First-principles data

Ta2O3(SO3)2 (space group P2_1/c) by r²SCAN -> energy above hull (E_hull) 0.0 meV atom⁻¹, crystal binding energy relative to isolated atoms 5.83 eV per atom, ρ_calc 5.20 g/cc, ΔEf with SOC -2.177 eV per atom
crystalline Ti3ZrC4 on amorphous HfO2 with 7 O/nm² between them by r2SCAN with HSE06 band edges (remark: a learned potential made the glass; doubtful) -> p-type Schottky barrier height 4.124 eV
FeCd2Ag (space group P4/mmm) by r²SCAN (remark: doubtful: the differences between the cells may be largely numerical noise or rounding) -> softest optical mode frequency at q = 0 (negative if unstable) 51.12 cm^-1
BaSb3 (space group C2/m), electrons by HSE06+SOC -> Seebeck coefficient α for a doping density of 1e+18/cm³ at 600 K 4 μV/K, Seebeck coefficient α for a doping density of 1e+19/cm³ at 600 K 3 μV/K, Seebeck coefficient α for a doping density of 1e+20/cm³ at 600 K -3 μV/K, Seebeck coefficient α for a doping density of 1e+21/cm³ at 600 K -54 μV/K
melt-quenched amorphous InGaSnOx (In:Ga:Sn = 61:26:13) by r2SCAN+rVV10 (remark: a learned potential made the glass) -> density d 6.50 g/cc
Ra2La4CuPtO10 (space group Cmmm) by r2SCAN+U -> Pt 5d orbital occupancy per atom 8.3, band center ε_5d − E_VBM of occupied Pt states -2.47 eV, O 2p orbital occupancy per atom 4.9, band center ε_2p − E_VBM of occupied O states -2.59 eV
LaB2C6 (space group P6/mmm) by optPBE-vdW -> density of states within about 0.4 eV of the Fermi energy 0.223 states/eV per atom
Cu2ZnGeSe2S2 (space group Pmn2_1), F_S, site at 0 0.34 0.11, multiplicity 2, Wyckoff letter a by DD-RSH-CAM -> (+/-) thermodynamic transition level above the valence band edge 1.13 eV, (+/-) thermodynamic transition level below the conduction band edge 0.86 eV
Ni-Al compound Ni3Al2 (space group P6_3/mmc) by r²SCAN -> main component Vzz of the EFG tensor at Ni -3.14 ×10²¹ V/m², quadrupole asymmetry parameter for nickel 0.07, Ni quadrupolar coupling magnitude 12.3 MHz, highest NQR transition frequency for Ni 6.15 MHz
SrMnInBr5 (strontium manganese indium bromide) (space group C2/c) by r2SCAN+U+rVV10 -> Mn quadrupolar coupling magnitude 12.0 MHz, highest NQR transition frequency for Mn 3.37 MHz, main component Vzz of the EFG tensor at In 6.83 ×10²¹ V/m², quadrupole asymmetry parameter for indium 0.41, In quadrupolar coupling magnitude 128 MHz, highest NQR transition frequency for In 21.0 MHz
BaTlO3 (barium thallium oxide) (space group Pm-3m) by MACE-MPA-0 (machine-learned potential) -> compression modulus 76 GPa
La-Pt-Zn compound La3PtZn3 (space group Imm2) by r²SCAN -> reflectance (λ = 450 nm) 48 %, reflectance (λ = 550 nm) 60 %, reflectance (λ = 633 nm) 61 %, reflectance (λ = 650 nm) 62 %
NiBr2 (space group R-3m) by r2SCAN+U+rVV10 -> average phonon frequency of the Ni atoms 165 cm^-1, average phonon frequency of the Br atoms 128 cm^-1
AuCd2AlS4 (space group I-42m) by r²SCAN -> enthalpy of formation -0.78 eV per atom
Sr4SiGeO8 (space group Cmmm) by HSE -> theoretical energy gap 5.23 eV
α-GeSe (space group Pnma) by rVV10 -> theoretical Eg^dir 0.900 eV [measured: smallest direct gap 1.15 eV (single crystal, room-temperature absorption)]